At the PBEsol+DMFT level, Cr3Ir (Pm-3n) (at 15 GPa) shows an electronic specific heat coefficient of 19.568 mJ/(mol K²). According to r2SCAN meta-GGA, Ca2NiIrSn4 (#38) has an energy above hull (E_hull) of 11 meV/atom, a crystal binding energy relative to isolated atoms of 4.17 eV/atom, a density of states at the Fermi level of 0.37 per eV per atom, a γ_bare of 7.04 mJ/(mol K²), a D_calc of 7.63 g/cm3 and a formation energy per atom including spin-orbit coupling of -0.539 eV/atom. According to PBEsol+DMFT, Ta3MoSi2 (#42) has an electronic specific heat coefficient of 12.348 mJ/(mol K²). At the r2SCAN meta-GGA level, LaYMn2Si4 (#6) shows an energy above hull (E_hull) of 28 meV/atom, a crystal binding energy relative to isolated atoms of 4.78 eV/atom, a density of states at the Fermi level of 0.43 per eV per atom, a γ_bare of 8.08 mJ/(mol K²) and a D_calc of 5.06 g/cm3. According to PBEsol+DMFT at 600 K with a fixed double counting, ZrTi2Bi (#63) has a relative DMFT spectral weight of the magnetic ions at the poorer gap edge (taken as 0 for no gap or a gap set by a wide band) of 0.00 % and an electronic heat capacity coefficient by DMFT of 10.52 mJ/(mol K²). According to r2SCAN meta-GGA, Ta3AlB8 (#191) has a min. optical phonon freq. at Γ (imag. as negative) of 78.89 1/cm, an average linear CTE at 300 K of 7.469 ×10⁻⁶ K⁻¹, a mode-averaged Grüneisen parameter at T = 300 K of 1.970, a heat capacity at constant pressure (300 K) of 198.0 J/(mol K) and a 298.15 K entropy of 189.2 J/(mol K). At the r2SCAN meta-GGA level, Ti2Nb5Mo (#139) shows an energy above hull (E_hull) of 48 meV/atom, a crystal binding energy relative to isolated atoms of 5.88 eV/atom, a density of states at the Fermi level of 1.39 per eV per atom, a γ_bare of 26.16 mJ/(mol K²) and a D_calc of 7.80 g/cm3. According to PBEsol+DMFT, Co7Ir (#139) has an electronic specific heat coefficient of 311.92 mJ/(mol K²). According to r2SCAN meta-GGA, Au5AlSn4 (P-1) has an energy above hull (E_hull) of 76 meV/atom, a crystal binding energy relative to isolated atoms of 3.49 eV/atom, a density of states at the Fermi level of 0.36 per eV per atom, a γ_bare of 8.6 mJ/(mol K²), a D_calc of 11.43 g/cm3 and a formation energy per atom including spin-orbit coupling of -0.113 eV/atom. According to r2SCAN meta-GGA, FrCaH3 (#221) has a C_v(50 K) of 28.0 J/(mol K), a C_v(100 K) of 42.0 J/(mol K), a C_v(200 K) of 63.0 J/(mol K), a C_v(298 K) of 80.5 J/(mol K), a C_v(600 K) of 107.5 J/(mol K) and a C_v(1000 K) of 117.5 J/(mol K). At the r2SCAN meta-GGA level, Sc3Fe2RhGe3 (#38) shows an energy above hull (E_hull) of 34 meV/atom, a crystal binding energy relative to isolated atoms of 4.99 eV/atom, a density of states at the Fermi level of 0.42 per eV per atom, a γ_bare of 8.82 mJ/(mol K²) and a D_calc of 6.44 g/cm3. At the r2SCAN meta-GGA level, Er3Au3Sb4 (I-43d) shows a C_v(50 K) of 133 J/(mol K), a C_v(100 K) of 206 J/(mol K), a C_v(200 K) of 237 J/(mol K), a C_v(298 K) of 244 J/(mol K), a C_v(600 K) of 248 J/(mol K) and a C_v(1000 K) of 249 J/(mol K). According to r2SCAN meta-GGA, Sc4SnC2Te (#187) has an energy above hull (E_hull) of 35 meV/atom, a crystal binding energy relative to isolated atoms of 5.49 eV/atom, a density of states at the Fermi level of 0.42 per eV per atom, a γ_bare of 8.00 mJ/(mol K²), a D_calc of 5.12 g/cm3 and a formation energy per atom including spin-orbit coupling of -0.883 eV/atom. At the DFT (PBEsol) level, Cr3Si-type Nb3Sb (at 2 GPa) shows a min. optical phonon freq. at Γ (imag. as negative) of 116.1 1/cm, an average linear CTE at 300 K of 6.547 ×10⁻⁶ K⁻¹, a mode-averaged Grüneisen parameter at T = 300 K of 1.738, a heat capacity at constant pressure (300 K) of 96.24 J/(mol K) and a 298.15 K entropy of 124.72 J/(mol K). Experiment gives Nb0.75Sb0.25 (alloy, Pm-3n) at ambient pressure a heat capacity of 24.45 J/(mol K) (300 K, heat-pulse calorimetry). At the r2SCAN meta-GGA level, U3Cu3Sn4 (I-43d) shows an energy above hull (E_hull) of 0.0 meV/atom, a crystal binding energy relative to isolated atoms of 4.36 eV/atom, a density of states at the Fermi level of 0.67 per eV per atom, a γ_bare of 15.8 mJ/(mol K²), a D_calc of 10.31 g/cm3 and a formation energy per atom including spin-orbit coupling of -0.253 eV/atom. In experiments on it, the Sommerfeld coefficient is 1140 mJ/(mol K²) (Y3Au3Sb4 type, polycrystal, C/T extrapolated to 0 K including low-temperature upturn, antiferromagnetic state). According to DFT-LDA, MgIr2In (#225) has a min. optical phonon freq. at Γ (imag. as negative) of 132.1 1/cm, an average linear CTE at 300 K of 8.717 ×10⁻⁶ K⁻¹, a mode-averaged Grüneisen parameter at T = 300 K of 2.043, a heat capacity at constant pressure (300 K) of 95.28 J/(mol K) and a 298.15 K entropy of 134.16 J/(mol K). According to r2SCAN meta-GGA, Ba2V2O7 (P-1) has an entropy of lattice vibrations at 50 K of 31 J/(mol K), an entropy of lattice vibrations at 100 K of 88 J/(mol K), an entropy of lattice vibrations at 200 K of 186 J/(mol K), an entropy of lattice vibrations at 298 K of 263 J/(mol K), an entropy of lattice vibrations at 600 K of 427 J/(mol K) and an entropy of lattice vibrations at 1000 K of 559 J/(mol K). According to r²SCAN+rVV10, CsSm2CuSe4 (Cmcm) has an entropy of lattice vibrations at 50 K of 52.0 J/(mol K), an entropy of lattice vibrations at 100 K of 138.4 J/(mol K), an entropy of lattice vibrations at 200 K of 258.4 J/(mol K), an entropy of lattice vibrations at 298 K of 334.4 J/(mol K), an entropy of lattice vibrations at 600 K of 472.0 J/(mol K) and an entropy of lattice vibrations at 1000 K of 573.6 J/(mol K). According to ab initio molecular dynamics (r²SCAN, at a learned potential's melting point), NaCl-type LaBi has an AIMD enthalpy change on melting of 86.2 kJ/mol, a relative volume change upon fusion of 4.1 %, a V_solid at the calculated melting point T_m (ab initio MD) of 41.00 Å3/atom, an AIMD liquid density at the calculated melting point of 6.77 g/cm3, a liquid-phase diffusion constant ⟨D⟩ averaged over all atoms at the computed melting point, from DFT-MD of 3.7 10⁻⁵ cm²/s and an AIMD density of states at the Fermi level of the liquid at the calculated melting point of 0.76 per eV and atom. According to r2SCAN meta-GGA, Ca2Zn6Ge3 (#189) has an energy above hull (E_hull) of 0.0 meV/atom, a crystal binding energy relative to isolated atoms of 2.61 eV/atom, a density of states at the Fermi level of 0.18 per eV per atom, a γ_bare of 4.7 mJ/(mol K²) and a D_calc of 5.59 g/cm3. At the r2SCAN meta-GGA level, Ba3SrCa4 (Pmn21) shows an energy above hull (E_hull) of 0.0 meV/atom, a crystal binding energy relative to isolated atoms of 2.04 eV/atom, a density of states at the Fermi level of 0.40 per eV per atom, a γ_bare of 7.52 mJ/(mol K²) and a D_calc of 2.60 g/cm3. At the harmonic phonons (r²SCAN, with PBEsol+U's Born charges) level, CaNiO2 (R-3m) shows an upper-to-lower edge frequency ratio of the lowest phonon band gap (r2SCAN, 1 if no gap) of 1, a vibrational zero-point energy at the r²SCAN level of 58.5 meV/atom, a harmonic vibrational entropy at 298 K from r2SCAN of 76.8 J/(mol K), a C_v (r2SCAN, harmonic, T = 298 K) of 81.6 J/(mol K) and a harmonic vibrational heat capacity per unit volume at 298 K calculated with r2SCAN of 3.06 MJ/(m³·K). At the r2SCAN meta-GGA level, NbAs (#109) shows an energy above hull (E_hull) of 0.0 meV/atom, a crystal binding energy relative to isolated atoms of 5.44 eV/atom, a density of states at the Fermi level of 0.06 per eV per atom, a γ_bare of 0.30 mJ/(mol K²) and a D_calc of 7.92 g/cm3. Experimentally, NbAs (I41md) has a Sommerfeld coefficient of 0.09 mJ/(mol K²) (below 7 K, by thermal relaxation calorimetry, on three single crystals together) and a density of 7.93 g/cm³ (tetragonal). According to PBEsol+DMFT, CoPd (#51) (-1.5% biaxial strain in the (001) plane) has an electronic specific heat coefficient of 77.96 mJ/(mol K²). According to r2SCAN meta-GGA, LaNi4Pt (#65) has an energy above hull (E_hull) of 0.0 meV/atom, a crystal binding energy relative to isolated atoms of 5.15 eV/atom, a density of states at the Fermi level of 0.68 per eV per atom, a γ_bare of 9.60 mJ/(mol K²), a D_calc of 10.58 g/cm3 and a formation energy per atom including spin-orbit coupling of -0.442 eV/atom. At the PBEsol+DMFT level, Co2Zn2Si (#164) (on the lattice of Co2Al2Si) shows an electronic specific heat coefficient of 6.335 mJ/(mol K²). According to r2SCAN meta-GGA, Y2MgZr3N6 (#12) has an energy above hull (E_hull) of 33 meV/atom, a crystal binding energy relative to isolated atoms of 6.48 eV/atom, a density of states at the Fermi level of 0.20 per eV per atom, a γ_bare of 5.6 mJ/(mol K²) and a D_calc of 6.11 g/cm3. At the r2SCAN meta-GGA level, CaMg2Ti2O7 (#36) shows an entropy of lattice vibrations at 50 K of 6 J/(mol K), an entropy of lattice vibrations at 100 K of 35 J/(mol K), an entropy of lattice vibrations at 200 K of 120 J/(mol K), an entropy of lattice vibrations at 298 K of 202 J/(mol K), an entropy of lattice vibrations at 600 K of 380 J/(mol K) and an entropy of lattice vibrations at 1000 K of 526 J/(mol K). At the r²SCAN+rVV10, harmonic, at constant volume level, AlAs (Pbam) shows a C_v (r2SCAN, harmonic, T = 298 K) of 43.8 J/(mol K). Measurements on AlAs (F-43m) find a heat capacity of 46 J/(mol K) (single crystal). According to PBEsol+DMFT, MoInO4 (P21/c) has an electronic specific heat coefficient of 24.540 mJ/(mol K²). At the PBEsol+DMFT level, WCo7 (#225) (on the lattice of WCu7) shows an electronic specific heat coefficient of 117.60 mJ/(mol K²). According to r2SCAN meta-GGA, Ag2Au8Al3 (#65) has an energy above hull (E_hull) of 87 meV/atom, a crystal binding energy relative to isolated atoms of 3.54 eV/atom, a density of states at the Fermi level of 0.30 per eV per atom, a γ_bare of 9.2 mJ/(mol K²), a D_calc of 12.82 g/cm3 and a formation energy per atom including spin-orbit coupling of -0.174 eV/atom.